First-principles data

| compound | space group | theory | remark | result | measured |
|---|---|---|---|---|---|
| orthorhombic PtGe | - | r²SCAN | - | distance to the convex hull 0.0 meV/atom; cohesive energy per atom 5.25 eV per atom; N(E$_{F}$) 0.24 per eV per atom; γ$_{bare}$ 1.12 mJ/(mol K²); density ρ 13.54 g/cm3; formation enthalpy with spin-orbit coupling -0.438 eV per atom | Sommerfeld coefficient 1.39 mJ/(mol K²) (below 6 K, from the heat capacity, on a polycrystal), formation enthalpy -91 kJ/mol (by direct synthesis calorimetry) |
| Ti$_{8}$CN$_{7}$ | Fm$\bar{3}$m, no. 225 | r²SCAN | - | C$_{V}$ at 50 K 13 J/(mol K); C$_{V}$ at 100 K 82 J/(mol K); C$_{V}$ at 200 K 213 J/(mol K); C$_{V}$ at 298 K 290 J/(mol K); C$_{V}$ at 600 K 365 J/(mol K); C$_{V}$ at 1000 K 387 J/(mol K) | - |
| a-Fe$_{0.78}$B$_{0.13}$Ta$_{0.09}$ | - | r²SCAN | a learned potential made the glass | vibrational entropy at 300 K 3.34 k_B per atom; zero-point vibrational energy (ZPVE) 43.6 meV/atom | - |
| LaScNi$_{2}$Sn$_{2}$ | P$\bar{3}$m1, no. 164 | PBEsol+DMFT | - | electronic specific-heat coefficient γ 7.566 mJ/(mol K²) | - |
| VFeRuGe | F-43m | r²SCAN | - | distance to the convex hull 70 meV/atom; cohesive energy per atom 5.13 eV per atom; N(E$_{F}$) 0.37 per eV per atom; γ$_{bare}$ 3.48 mJ/(mol K²); density ρ 9.06 g/cm3 | - |
| α-cadmium sulfate (CdSO4) | Pmn21 | r²SCAN | - | vib. entropy (50 K) 15.0 J/(mol K); vib. entropy (100 K) 42.0 J/(mol K); vib. entropy (200 K) 88.2 J/(mol K); vib. entropy (298 K) 124.2 J/(mol K); vib. entropy (600 K) 204.6 J/(mol K); vib. entropy (1000 K) 274.2 J/(mol K) | standard entropy 123 J/(mol K) (orthorhombic, 298 K) |
| Cr$_{2}$NiCN | Cmc2$_{1}$, no. 36 | PBEsol+DMFT | - | electronic specific-heat coefficient γ 10.395 mJ/(mol K²) | - |
| W2RuC | P63/mmc | PET-MAD, harmonic, on a structure that the potential relaxed and DFT didn't | - | upper-to-lower edge frequency ratio of the lowest phonon band gap (machine-learning potential, 1 if no gap) 2.29; MLIP zero-point energy E$_{ZPE}$ 50.1 meV/atom; harmonic lattice entropy at 298 K from ML force field phonons 102.0 J/(mol K) | - |